First-principles data

* LiAgInF$_5$ (C2/c): r2SCAN meta-GGA m$_n$* at 10° to the bc-plane normal 0.54 m₀, effective electron mass in the b direction 0.59 m₀, effective mass of electrons at an angle of 10° to the crystallographic c axis 0.63 m₀
* Rb$_2$OsCl$_5$F (I4mm): r²SCAN+rVV10 Néel transition temperature 28 K, mean-field ordering temperature 36 K, Curie–Weiss θ -39 K, magnon bandwidth W 9.7 meV, spin-wave velocity v$_{sw}$ (maximum) 6.8 km/s, smallest spin wave velocity 5.0 km/s
* Bi(01$\bar{1}$2)/Ba$_3$P$_2$O$_8$(0001): r²SCAN+rVV10 shortest interatomic distance across the interface 3.66 Å, interfacial dipole 0.73 eV
* Ti$_2$VCu (P4$_2$/mmc): HSE06 hybrid DFT lowest zone-centre optic mode frequency (negative when imaginary) 122.2 cm⁻¹
* Na$_3$FeSc$_2$Ir$_2$O$_9$ (P$\bar{6}$m2): r²SCAN, by a search for non-collinear orders total magnetization from a noncollinear calculation 0.00 μB per formula unit
* La$_2$AuAl$_6$Ge$_4$ (R$\bar{3}$m): r2SCAN meta-GGA ρλ along the worst axis 136 ×10⁻¹⁶ Ω m²
* hcp Ir (P6$_3$/mmc): DFT (PBEsol) V/N 14.1 A^3/atom; vs lab value: Ir (Fm-3m): volume = 14.15 Å³/atom (diffraction)
* BiInS (C2/m), conduction-band electrons: r²SCAN + spin-orbit coupling (remark: The undoped crystal's own electrons and holes change the coefficient by 10 μV/K or more up to 10¹⁸ per cm³ at 600 K and up to 10¹⁹ at 900 K, and the second set's often at heavier doping and lower temperature too. Those values hang on the gap, and on giving electrons and holes the same relaxation time. r2SCAN usually makes a gap too narrow. HSE06 gives these bands a gap of 0.41 eV) thermopower at 900 K for a doping level of 1e+18 cm⁻³ -34 μV K⁻¹, thermopower at 900 K for a doping level of 1e+19 cm⁻³ -151 μV K⁻¹, thermopower at 900 K for a doping level of 1e+20 cm⁻³ -135 μV K⁻¹
* amorphous Si$_{33.33}$O$_{66.67}$, cadmium dopant on a silicon site, mean value for the sites sampled: HSE06 hybrid DFT (remark: this method missed its lab check; a learned potential made the glass; HSE06 spreads holes too much in silica; often inside a band) E$_t$ − E$_V$, vertical transition 0 → -1 7.77 eV, vertical transition level (0 → -1), depth below the conduction band minimum -0.28 eV
* CaY$_3$Mn$_4$Si$_4$ (P4mm): r2SCAN meta-GGA ω$_p$ 1.17 eV, Fermi-surface rms average of v$_F$ 1.41 ×10⁵ m/s, resistivity–mean free path product (ρλ) 56.8 ×10⁻¹⁶ Ω m², ħω_p,min 0.77 eV, maximum plasma frequency 1.33 eV, product of bulk resistivity and mean free path (ρ$_{0λ}$) along the optimal axis 46.9 ×10⁻¹⁶ Ω m²
* WO$_2$Cl$_2$ (Pmc2$_1$), vanadium dopant on a tungsten site, in equilibrium with the host's decomposition products: r²SCAN+rVV10 with HSE06 band edges (remark: further charges may be stable) midgap formation energy 2.69 eV
* Ba2YNbO6 (Fm-3m), O 1s core level: HSE06 hybrid DFT core-level-to-VBM binding energy difference 526.15 eV